First-principles data

- Sc₇Cl₁₂ (R3): r2SCAN shifted to the HSE06 gap computed E_onset − E_g 0.03 eV, direct-transition absorption onset at α = 10 × 10⁴ cm⁻¹ 1.73 eV, direct contribution to the absorption coefficient at 589 nm 17 per μm, ideal solar cell efficiency η (thickness L = 0.5 μm, direct absorption) 31.0 %
- Na/InGaAs₂(110) interface: r2SCAN with HSE06 band edges (remark: this method failed a lab check: a barrier's change between two contacts on one III–V crystal; this method failed a lab check: a barrier's change between two nitrides or other such compounds on Si or Ge) n-type barrier height -0.350 eV, p-type barrier height 0.868 eV
- YSc₄ (I4/mmm): DFT-r2SCAN ε′(633 nm) -2.6, optical dielectric constant (imaginary part, 633 nm) 13
- Ag(AsF₆)F (Pnma): DFT-r2SCAN per-atom electron population of the occupied Ag(4d) states 9.3, centre of gravity of the occupied Ag 4d states with respect to the top of the valence band -1.81 eV, per-atom electron population of the occupied As(4s) states 0.6, centre of gravity of the occupied As 4s states with respect to the top of the valence band -9.59 eV, per-atom electron population of the occupied As(4p) states 0.9, centre of gravity of the occupied As 4p states with respect to the top of the valence band -5.84 eV
- SrBaAl₂ (Amm2): DFT-r2SCAN N(E) within ~0.2 eV of E_F 1.008 states/eV per atom, average v_F 2.693 10⁵ m/s, intraband plasma frequency ω_p (isotropic average) 2.650 eV, (ρλ)_avg over directions 22.44 10⁻¹⁶ Ω m²
- tetragonal TlInTe₂(100) contacted by C49 ZrSi₂(021): r2SCAN+rVV10 with HSE06 band edges (remark: this method failed a lab check: a barrier's change between two metals on one substrate) n-type barrier height 0.0873 eV, p-type barrier height 0.825 eV
- ZnNiGeO₄ (Imma): r2SCAN+U E_form -1.69 eV atom⁻¹
- Cu₄ZnFeGe₂S₈ (Amm2), (102) slab, Cu₂S₂-terminated, with FeGeS₂ beneath, from the bulk band edges: DFT-HSE06 CBM depth below vacuum 3.98 eV
- TaRh₆Ir (P4/mmm): DFT-r2SCAN rigidity modulus 158 GPa, elastic modulus (E) 402 GPa, Poisson's ratio σ 0.27, theoretical density 14.5 g/cc, incompressibility K 293 GPa, universal anisotropy index A^U 0.27
- Sc₃InSe (P2₁/m): DFT-r2SCAN magnetic moment per atom 0.00 Bohr magnetons per atom
- PuNiC₂ (Amm2), (010) slab, d_slab = 9.0 Å: rVV10 surface energy 2.08 J/m²
- LaCe₃Pr₂N₆ (C2/m): DFT-r2SCAN La-5d N(E_F) per eV per La atom 0.35, La-4f N(E_F) per eV per La atom 0.037, Ce-5d N(E_F) per eV per Ce atom 0.16, Ce-4f N(E_F) per eV per Ce atom 1.50, Pr-5d N(E_F) per eV per Pr atom 0.39, N-2p N(E_F) per eV per N atom 0.035
- Sr2P (R-3m): r2SCAN+rVV10 Sr-4d N(E_F) per eV per Sr atom 0.28, P-3p N(E_F) per eV per P atom 0.075
- In₄SeS₂ (R3̄m), with the lattice vectors of Bi₄SeS₂: optB86b-vdW N(E) within ~0.2 eV of E_F 0.331 states/eV per atom
- Nb₂MoRu (P4/mmm): DFT-r2SCAN plasma frequency 4.25 eV, √⟨v_F²⟩ 5.49 ×10⁵ m/s, λ × ρ_0 16.4 ×10⁻¹⁶ Ω m², ω_p,min 4.01 eV, largest principal plasma frequency 4.36 eV, ρ × λ (best axis) 15.9 ×10⁻¹⁶ Ω m²
- SrCu (R-3m), -3% uniaxial strain along [0001], other dimensions held: DFT-HSE06 (remark: without LO-TO splitting) highest-frequency Γ mode without LO–TO splitting 162 cm^-1
- Sc₂Mo₂Ge₂C (C2/m): DFT-r2SCAN minimum Mo–C interatomic distance 1.98 Å, minimum Sc–C interatomic distance 2.43 Å, minimum Mo–Ge interatomic distance 2.52 Å
- ML Bi₂Te₃ supported on NbS₂: r2SCAN+rVV10 unrelaxed W_sep 0.294 J/m², equilibrium interlayer distance d_eq 3.29 Å, contact work function 6.30 eV, vacuum level shift on adding the 2D layer -0.814 eV
- RbCuZrS3 (Cmcm), on the r2SCAN structure: HISS computed minimum direct energy gap 1.88 eV [measured: band gap 1.44 eV (diffuse reflectance)]
- In₂Se₅ (Cc), T = 300 K: r2SCAN+rVV10 median heat-carrier speed in the least thermally conductive direction 0.73 km s⁻¹, median lifetime of heat-carrying phonons along the direction of lowest thermal conductivity 17 ps
- Ba₂IrPtSn₄ (Amm2): DFT-r2SCAN Ba-5d N(E_F) per eV per Ba atom 0.35, Ir-5d N(E_F) per eV per Ir atom 0.50, Pt-5d N(E_F) per eV per Pt atom 0.21, Sn-5s N(E_F) per eV per Sn atom 0.044, Sn-5p N(E_F) per eV per Sn atom 0.35
- Bi₂SnTe₄ (R3̄m): r2SCAN+rVV10 and r2SCAN electron–LO-phonon coupling constant α_e 0.307, electron polaron binding energy E_p 4.5 meV, conduction-band polaron mass 0.16 m_e, effective LO phonon energy ħω_LO 15 meV
- Mn₂RuC₆As₆ (P3̄1m): DFT-r2SCAN volume 22.0 A^3/atom
- NaC₁₀NF₁₄ (P1̄), (011) slab: DFT-r2SCAN (remark: perhaps lowered by a distortion) surface energy 0.06 J/m²